According to DFT-HSE06, MgCdZnP2 (space group P2/m) has a calculated E<sub>g</sub>^dir of 1.43 eV. According to DFT-HSE06, the palladium chloride PdCl<sub>2</sub> (space group Cccm) has a calculated E<sub>g</sub>^dir of 1.02 eV. At the DFT-HSE06 level, Bi1 Mg1 O6 Pd1 Rb1 (space group P312) shows a calculated E<sub>g</sub>^dir of 3.83 eV. At the DFT-HSE06 level, the cesium rubidium magnesium germanide CsRbMgGe<sub>4</sub> (space group F-43m) shows a calculated E<sub>g</sub>^dir of 1.59 eV. According to DFT-HSE06, MnThSe3 (space group Cmcm) has a calculated E<sub>g</sub>^dir of 1.71 eV. At the DFT-PBE level, RbVMoCl6 (space group P3m1) shows a calculated E<sub>g</sub>^dir of 1.05 eV. According to DFT-HSE06, the cesium sodium vanadium oxide CsNaV<sub>2</sub>O<sub>6</sub> (space group C2/c) has a calculated E<sub>g</sub>^dir of 4.80 eV. According to r2SCANh, Cu1 La3 S7 Si1 (space group P6<sub>3</sub>) has a calculated E<sub>g</sub>^dir of 2.78 eV, a density ρ of 4.49 g/cm^3 and a ΔE vs. competing phases of -57 meV per atom. According to DFT-HSE06, the rubidium lanthanum tantalum oxide Rb<sub>3</sub>La<sub>2</sub>Ta<sub>3</sub>O<sub>12</sub> (space group R-3m) has a calculated E<sub>g</sub>^dir of 4.22 eV. According to DFT-HSE06, Ge1 Li2 O6 Te1 (space group R3) has a calculated E<sub>g</sub>^dir of 5.50 eV. As measured, it has a band gap of 4.65 eV (powder, diffuse reflectance). According to DFT-HSE06, As1 P1 Pd1 (space group Cc) has a calculated E<sub>g</sub>^dir of 1.20 eV. At the r2SCAN+rVV10 level, the cesium niobium molybdenum sulfide CsNbMo<sub>2</sub>S<sub>6</sub> (space group P-62m) shows a calculated E<sub>g</sub>^dir of 1.32 eV. At the DFT-HSE06 level, F6 In1 Sb1 (space group R-3) shows a calculated E<sub>g</sub>^dir of 4.88 eV. At the DFT-HSE06 level, the rubidium sodium indium oxide RbNaIn<sub>2</sub>O<sub>4</sub> (space group P2/m) shows a calculated E<sub>g</sub>^dir of 3.41 eV. At the DFT-r2SCAN level, B1 F6 Li3 (space group P-3m1) shows a calculated E<sub>g</sub>^dir of 8.54 eV. At the DFT-HSE06 level, the rubidium lithium gold telluride RbLiAu<sub>2</sub>Te<sub>2</sub> (space group Cmme) shows a calculated E<sub>g</sub>^dir of 1.97 eV. According to DFT-r2SCAN, Cu2 F2 O1 (space group C2/c) has a calculated E<sub>g</sub>^dir of 1.28 eV. At the DFT-HSE06 level, Rb3KAuCl3 (space group #38) shows a calculated E<sub>g</sub>^dir of 2.78 eV. At the DFT-HSE06 level, the calcium silver oxide CaAg<sub>2</sub>O<sub>2</sub> (space group P4<sub>1</sub>2<sub>1</sub>2) shows a calculated E<sub>g</sub>^dir of 2.32 eV, a density ρ of 5.47 g/cm^3 and a ΔE vs. competing phases of 16 meV per atom. According to DFT-HSE06, Ag1 H1 S1 (space group Ama2) has a calculated E<sub>g</sub>^dir of 2.08 eV. At the r2SCAN+U level, CoMnF4 (space group Cm) shows a calculated E<sub>g</sub>^dir of 3.61 eV. At the DFT-HSE06 level, C1 O3 Pb1 (space group Cc) shows a calculated E<sub>g</sub>^dir of 5.24 eV. When C1 O3 Pb1 (Pnma) is measured, the band gap is 4.4 eV. According to DFT-HSE06, anhydrite (CaSO<sub>4</sub>) has a calculated E<sub>g</sub>^dir of 8.60 eV. According to DFT-PBE, Cs10Cu2Te2Se5 (space group Cm) has a calculated E<sub>g</sub>^dir of 1.60 eV. At the DFT-HSE06 level, the indium sulfide In<sub>2</sub>S<sub>3</sub> (space group R-3c) shows a calculated E<sub>g</sub>^dir of 1.62 eV. Experiment gives In2S3 (β, tetragonal, spinel type, I41/amd) a smallest direct gap of 2.03 eV. According to r2SCAN+rVV10, the strontium lanthanum lutetium oxide Sr<sub>2</sub>La<sub>2</sub>Lu<sub>4</sub>O<sub>11</sub> (space group P1) has a calculated E<sub>g</sub>^dir of 2.31 eV. According to DFT-HSE06, the lithium bismuth oxide LiBiO<sub>2</sub> (space group P4mm) has a calculated E<sub>g</sub>^dir of 2.50 eV. At the r2SCANh level, Ba2(SeO3)(SeO4) (space group P21/m) shows a calculated E<sub>g</sub>^dir of 5.41 eV, a density ρ of 5.00 g/cm^3 and a ΔE vs. competing phases of 24 meV per atom. According to DFT-HSE06, the gold aluminum sulfide AuAlS<sub>2</sub> (space group Ibam) has a calculated E<sub>g</sub>^dir of 2.48 eV. According to DFT-HSE06, the cesium gold tantalum sulfide CsAu<sub>2</sub>TaS<sub>4</sub> (space group P2) has a calculated E<sub>g</sub>^dir of 2.73 eV. At the r2SCAN+rVV10 level, H1 K1 O3 Si1 (space group Cmce) shows a calculated E<sub>g</sub>^dir of 5.56 eV. According to DFT-HSE06, the cesium gold fluoride Cs<sub>2</sub>AuF (space group R-3m) has a calculated E<sub>g</sub>^dir of 3.23 eV.